Calculated properties

Sc4IrSb (space group P21/m)
functional: r2SCAN
mean Bader atomic volume of scandium: 13.8 Å³
mean Bader atomic volume of iridium: 34.2 Å³
mean Bader atomic volume of antimony: 38.9 Å³

La$_{2}$TaN$_{3}$O (100) surface (space group Immm), thickness t = 4.0 Å
functional: r2SCAN+rVV10
surface energy γ: 1.28 J/m^2

Ca$_{4}$Ag$_{3}$Sn (space group Pmm2)
functional: r2SCAN
computed bandgap energy: 0.00 eV

Ga0.875In0.125N/Al0.625In0.375N heterojunction, strained to Ga0.875In0.125N (0001)
functional: HSE06 + SOC
ΔE$_{c}$ (Al0.625In0.375N relative to Ga0.875In0.125N): 0.0207 eV
computed band gap E$_{g}$ of Ga0.875In0.125N: 2.69 eV
computed band gap E$_{g}$ of Al0.625In0.375N: 2.84 eV

MgTe$_{2}$O$_{5}$(110) on WSe$_{2}$(0001)
functional: r2SCAN+rVV10
work per unit area to separate the interface into two free surfaces: 0.273 J/m^2
shortest nearest-neighbor distance across the interface: 3.11 Å
interfacial dipole energy: 0.307 eV

CsNaZn2As2 (space group P4mm)
functional: r2SCAN
hole effective mass (harmonic mean over directions): 0.421 mₑ

Ba3CeRu2O9 (space group P63/mmc)
functional: r2SCAN
density ρ: 6.74 g cm⁻³

YCoSi (space group I4/mmm)
functional: r2SCAN
Co–Si nearest-neighbor distance: 2.39 Å
Y–Co nearest-neighbor distance: 2.83 Å

Co$_{2}$B(110) on TiN(100), lattice match 2
functional: r2SCAN+rVV10
work per unit area to separate the interface into two free surfaces: 2.93 J/m^2
shortest nearest-neighbor distance across the interface: 1.95 Å
V$_{CPD}$: 2.05 eV

CoNiAs (space group F-43m), (110) surface, 9.5 Å film
functional: r2SCAN
E$_{vac}$ − E$_{F}$: 4.76 eV

titanium monotelluride (space group P$\bar{6}$m2)
functional: r2SCAN
mean atomic volume: 21.2 Å³/atom
observed: TiTe (P63/mmc): volume 20.34 Å³/atom (diffraction)

RbCu$_{2}$VS$_{4}$ (space group Ama2)
functional: HSE06
a: 7.527 Å
lattice constant b: 18.60 Å
length of lattice vector c: 5.442 Å
density ρ: 3.415 g cm⁻³
average nearest-neighbor distance: 2.354 Å
shortest Rb–X distance (X in the first shell): 3.446 Å
observed: a = 7.382, b = 18.187, c = 5.413 Å (293 K, diffraction, on the paper's own axes)

Cu$_{2}$S(101) contacted by PrMg(100)
functional: r2SCAN+rVV10 with HSE06 band edges
remark: this method failed a lab check: a barrier's change between two metals on one substrate; 4f levels left out
E$_{c}$ − E$_{F}$ at the interface: 0.46 eV
E$_{F}$ − E$_{v}$ at the interface: 0.86 eV

Mg(0001) on LiF(110) (rock salt structure)
functional: r2SCAN+rVV10
remark: this method failed a lab check: a work of adhesion's change between two substrates
reversible work per unit area to separate the interface into two free surfaces: 0.44 J/m^2
metal–substrate work of adhesion W$_{a}$ (not exceeding 2σ_metal): 0.44 J/m^2
contact angle (CA): 110 °

Na$_{4}$SrSi$_{2}$Te$_{6}$ (space group C2)
functional: r2SCAN+rVV10
energy separation ΔE to the next valence band: 0.05 eV

praseodymium oxytelluride (101) surface (space group I4/mmm), top layer Pr, then O
functional: r2SCAN
Pr surface-atom displacement along the outward normal, referenced to the slab center: -0.25 Å